DFT results

Calculations on Ce3BaS6 (P21/m, No. 11) with r2SCAN+rVV10 yield a magnetisation of 0.088 T and a spin polarisation at Fermi level of 100 %.
Calculations on Ir3Ba4O10 (P21/c, No. 14) with r2SCAN meta-GGA yield a magnetisation of 0.046 T and a spin polarisation at Fermi level of -94 %.
Calculations on MgSc2N (Cmcm, No. 63) with r2SCAN meta-GGA yield a magnetisation of 0.081 T and a spin polarisation at Fermi level of 16 %.
Calculations on MnMg3N4 (Pmn21, No. 31) with r2SCAN meta-GGA yield a magnetisation of 0.12 T and a spin polarisation at Fermi level of 100 %.
With r2SCAN meta-GGA, we obtain for AlPu3 (Pm-3m, No. 221) a magnetisation of 2.04 T and a spin polarisation at Fermi level of 9 %.
With r2SCAN meta-GGA, we obtain for In2AuBa6N (P21/c, No. 14) a magnetisation of 0.058 T and a spin polarisation at Fermi level of -90 %.
With r2SCAN+U, we obtain for VZn2O4 (C2/m, No. 12) a magnetisation of 0.16 T.
Calculations on Zn4LaBa3 (P4/mmm, No. 123) with r2SCAN meta-GGA yield a magnetisation of 0.012 T and a spin polarisation at Fermi level of -2 %.
Calculations on Ba6N3Te (P21/m, No. 11) with r2SCAN+rVV10 yield a magnetisation of 0.012 T and a spin polarisation at Fermi level of 35 %.
With r2SCAN meta-GGA, we obtain for RhSr3NaO6 (R-3c, No. 167) a magnetisation of 0.15 T and a spin polarisation at Fermi level of -100 %.
Calculations on Ba3FeIr2O9 (P63/mmc) with r2SCAN+U yield a magnetisation of 0.46 T and a spin polarisation at Fermi level of -99 %.
Calculations on Mn4GaAl5 (C2/m) with r2SCAN meta-GGA yield a magnetisation of 0.89 T and a spin polarisation at Fermi level of -18 %.
With r2SCAN meta-GGA, we obtain for hexagonal GaNiMn (P63/mmc, No. 194) a magnetisation of 1.19 T and a spin polarisation at Fermi level of -3 %.
Calculations on CrCuTl2S4 (Fddd, No. 70) with r2SCAN meta-GGA yield a magnetisation of 0.060 T and a spin polarisation at Fermi level of 100 %.
With r2SCAN meta-GGA, we obtain for PbAl3B4O12 (R32, No. 155) a magnetisation of 0.047 T and a spin polarisation at Fermi level of 50 %.
As measured, Co0.5Mn0.5B (alloy, Pnma) has a saturation moment per atom of 0.4245 μB (VSM). Calculations on MnCoB2 (Amm2) with r2SCAN meta-GGA yield a magnetisation of 1.24 T and a spin polarisation at Fermi level of -26 %.